Experimental results

NiBr2 (R-3m, 298 K) | measured | formation enthalpy -212 kJ/mol
YMg2 (P63/mmc) | measured | formation enthalpy -36 kJ/mol
Al2Zr3 (P42/mnm, tetragonal Al2Zr3 type (tP20), 298 K) | measured | formation enthalpy -245 kJ/mol
Mg6Pd (F-43m, Mg6Pd intermetallic, 298 K) | measured | formation enthalpy -196 kJ/mol